DFT (r2SCAN) gives Te2O5 in P21 (at 300 K) a frequency below which phonons contribute 50% of κ_L of 50 cm-1 and a frequency below which phonons contribute 90% of κ_L of 149 cm-1. DFT (r2SCAN) predicts that Co₂TaB₂ in P2₁/m, No. 11 has a 5d orbital population per Ta atom (occupied states) of 3.9, a band center ε_5d − E_F of occupied Ta states of -3.32 eV, a 3d orbital population per Co atom (occupied states) of 7.8, a band center ε_3d − E_F of occupied Co states of -2.35 eV, a 2p orbital population per B atom (occupied states) of 2.7 and a band center ε_2p − E_F of occupied B states of -4.56 eV. DFT (r2SCAN) gives V3Si on InGaP2(110) an interfacial energy of 0.44 J/m^2. hybrid DFT (HSE06) predicts that molybdenum ditelluride in P6̄m2, No. 187 has a theoretical band gap of 1.27 eV. Experimentally, MoTe2 (2H hexagonal, P63/mmc) has a band gap of 0.83 eV. r²SCAN+rVV10 gives (CH₆N₃)(BF₄) in R3m, No. 160 an elastic constant C11 of 60.3 GPa, an elastic constant C12 of 37.7 GPa, an elastic constant C13 of 7.7 GPa, an elastic constant C33 of 18.8 GPa, an elastic constant C44 of 4.9 GPa and an elastic constant C14 of -3.6 GPa. LDA+SOC predicts that EuGe2-type barium disilicide (uniaxial strain ε = -2.4% along [112̄0]) has a N(E) within ~0.2 eV of E_F of 0.323 states/eV per atom and an average v_F of 5.805 10⁵ m/s. r²SCAN+rVV10 predicts that Al₂B₃N₃Sb₂ in R3m, No. 160 has a N(E) within ~0.2 eV of E_F of 0.207 states/eV per atom. r²SCAN+rVV10 gives Ca2InBr5 in Cmcm a volume of 33.0 A^3/atom. hybrid DFT (HSE06) gives InAuNi in F4̄3m, No. 216 a lowest zone-center optical phonon frequency (negative if imaginary) of 112.9 cm-1. DFT (r2SCAN) gives NiAlGe in P4/nmm a Ni 3d PDOS at E_F (states/eV/Ni atom) of 0.39, an Al 3p PDOS at E_F (states/eV/Al atom) of 0.16, a Ge 4s PDOS at E_F (states/eV/Ge atom) of 0.036 and a Ge 4p PDOS at E_F (states/eV/Ge atom) of 0.32. DFT (r2SCAN) predicts that IrNi₂Sr in R3̄m, No. 166 has an elastic constant C11 of 265 GPa, an elastic constant C12 of 112 GPa, an elastic constant C13 of 14.4 GPa, an elastic constant C33 of 134 GPa, an elastic constant C44 of 11.2 GPa and an elastic constant C14 of 4.7 GPa. r²SCAN with HSE06 band edges predicts that tellurium-site fluorine in RuAsTe in P2₁/c, No. 14 (optimal growth conditions for forming the defect) (remark: further charges may be stable) has a formation energy (charge +1, Fermi level at VBM) of 0.96 eV, a formation energy (charge 0, Fermi level at VBM) of 2.31 eV and a formation energy (charge -1, Fermi level at VBM) of 3.76 eV. MACE-MPA-0 (machine-learned potential) gives CoNi2Ga in P4/mmm a ΔH_f of -0.19 eV per atom. r²SCAN+rVV10 with HSE06 band edges gives Pnma Sr3GeO(100) on F-43m CdS(110) a ΔE_v (Sr₃GeO relative to CdS) of 1.97 eV and a ΔE_c (Sr₃GeO relative to CdS) of 0.51 eV. DFT (r2SCAN) gives AgPdS₂O₈ in C2/m, No. 12 a magnetization M of 0.00 μB per atom. PBE+U gives VTi₂CoO₆ in R3, No. 146 a highest spin magnetic moment among all atomic sites of 2.670 μ_B. r²SCAN+rVV10 gives Bi₂PbSe₄ in R3̄m, No. 166 (nonmagnetic calculation) a bulk modulus of 37 GPa. DFT (r2SCAN) predicts that NdMg5Ni in Cmcm has a lightness (L*) of 85, an a* coordinate in CIELAB color space of 0.00, a b* value of 0.00 and a C*_ab of 0.00. DFT (r2SCAN) predicts that CaInGa in C2/m has a Ca 3d PDOS at E_F (states/eV/Ca atom) of 0.38, an In 5s PDOS at E_F (states/eV/In atom) of 0.081, an In 5p PDOS at E_F (states/eV/In atom) of 0.25, a Ga 4s PDOS at E_F (states/eV/Ga atom) of 0.072 and a Ga 4p PDOS at E_F (states/eV/Ga atom) of 0.25. r²SCAN+DMFT at 600 K with a fixed double counting predicts that Pd₈CoTiSc₂ in P4/mmm, No. 123 (double counting: fixed, bands: r2scan, kelvin: 600) has a share of the density of states projected onto magnetic ions at the poorer gap edge in dynamical mean-field theory (0 if there is no gap or a wide band sets it) of 0.00 %. r²SCAN+U predicts that Rb2CuV2O4(PO4)2 in P21/c has a mean-field critical temperature of 3.5 K, a Weiss temperature of 3.5 K, a width of the magnon spectrum of 3.6 meV, a spin-wave stiffness coefficient of 1.0 meV Å² and an exchange stiffness constant A_ex of 0.00 pJ/m. r²SCAN+rVV10 gives phosphorus pentoxide in P2₁/m, No. 11 a ΔH_f of -2.13 eV per atom. In experiments on P4O10 (phase not stated), the formation enthalpy is -720 kcal/mol (298 K, relative to white phosphorus). r²SCAN+U shifted to the HSE06 gap gives MoV₂K₃O₈ in P3̄m1, No. 164 a theoretical absorption onset energy minus bandgap of 0.25 eV, an absorption threshold for vertical transitions at α = 10 μm⁻¹ of 2.52 eV, a coefficient of direct absorption for 589 nm light of 0.00 per μm and an ideal solar cell efficiency for a 0.5 μm thick absorber with direct absorption only of 13.0 %. DFT (r2SCAN) gives PuBi₂PmO₈ in C2/m, No. 12 a density-of-states mass of conduction electrons of 13 mₑ, a CB effective density of states at room temperature of 1.2e+21 cm^-3, an energy distance to the next-lowest conduction band with the same spin orientation of 0.00 eV, a hole eff. mass of 1.6 mₑ, a hole density-of-states effective mass of 2.0 mₑ and a valence band effective density of states N_v at room temperature of 6.9e+19 cm^-3.